Simulation summary

Compound; Symmetry; Case; Functional; Result; measured
TaTi; P4/nmm; -; HSE06; "DOS within ~0.2 eV of E_F 1.331 states/eV per atom; mean Fermi velocity ⟨v_F⟩ 4.522 10⁵ m/s"; -
Hf6 Pt1 Se2; P-62m; -; HISS; DOS within ~0.2 eV of E_F 0.352 states/eV per atom; -
In3 Ru2 Ta3; P-62m; -; PBEsol; "DOS within ~0.2 eV of E_F 0.439 states/eV per atom; Hill-averaged shear modulus G_H 79.72 GPa; VRH Young's modulus 208.3 GPa; stiffness matrix element C11 273.2 GPa; stiffness matrix element C12 137.2 GPa; stiffness matrix element C13 119.8 GPa"; -
As3 Ga4 N1; P3m1; same cell size and shape as Ga4NP3; r2SCAN+D3(BJ); DOS within ~0.2 eV of E_F 0.050 states/eV per atom; -
B4 Ti3 V1; Cm; -; LAK; DOS within ~0.2 eV of E_F 0.433 states/eV per atom; -
FeB; I41/amd; at 10 GPa; PBEsol; "DOS within ~0.2 eV of E_F 0.716 states/eV per atom; DOS spin polarization near E_F -64.96 %; maximum spin magnetic moment on a single atom 1.321 μ_B"; FeB (Pnma) at ambient pressure: ordered moment 1.1 μB (for Fe, 4 K, magnetisation)
InGeTe; R-3m; on the lattice of InSnTe; vdW-DF2; DOS within ~0.2 eV of E_F 0.161 states/eV per atom; -
Fe1 Pb2; I4/mcm; -; PBEsol+SOC; "DOS within ~0.2 eV of E_F 0.794 states/eV per atom; maximum spin magnetic moment on a single atom 2.493 μ_B; maximum magnitude of the site-projected orbital moment 0.202 μ_B"; -
Hf2 Ru1; P-3m1; -; optB88-vdW; DOS within ~0.2 eV of E_F 1.222 states/eV per atom; -
V2MoCr; Fm-3m; +1.5% uniaxial strain along [110], other dimensions held; BLYP; "DOS within ~0.2 eV of E_F 0.880 states/eV per atom; mean Fermi velocity ⟨v_F⟩ 5.004 10⁵ m/s; strain energy E_s 2.433 meV per atom; uniaxial stress (tension positive) 3.809 GPa"; -
Co1 Ir3 Ti2; R-3m; -; r2SCAN; "DOS within ~0.2 eV of E_F 1.262 states/eV per atom; Hill-averaged shear modulus G_H 121.4 GPa; VRH Young's modulus 315.3 GPa; stiffness matrix element C11 462.3 GPa; stiffness matrix element C12 194.6 GPa; stiffness matrix element C13 149.1 GPa"; -
In4 N3 P1; P3m1; -; r2SCAN-L; DOS within ~0.2 eV of E_F 0.083 states/eV per atom; -
Ca2 N2 Rh1; I4/mmm; -; r2SCAN; "DOS within ~0.2 eV of E_F 0.676 states/eV per atom; free-carrier plasma energy averaged over all directions 2.992 eV; free-carrier plasma energy in the ab plane 2.615 eV; c-axis Drude plasma frequency 3.630 eV; ρ_0λ averaged over transport directions 16.68 10⁻¹⁶ Ω m²; (ρλ)_ab 20.86 10⁻¹⁶ Ω m²"; -
Hf3SSe2Te3; P3m1; +1.6% biaxial strain in the (0001) plane, other dimensions held; HSE06; DOS within ~0.2 eV of E_F 0.099 states/eV per atom; -
Au1 Li2 Sb1; F-43m; +1.5% [110] uniaxial strain, lateral dimensions fixed; LDA; "DOS within ~0.2 eV of E_F 0.090 states/eV per atom; strain energy E_s 1.405 meV per atom; uniaxial stress (tension positive) 1.774 GPa"; -
Ga5 Ir1 Ti1; P4/mmm; -; r2SCAN; DOS within ~0.2 eV of E_F 0.428 states/eV per atom; -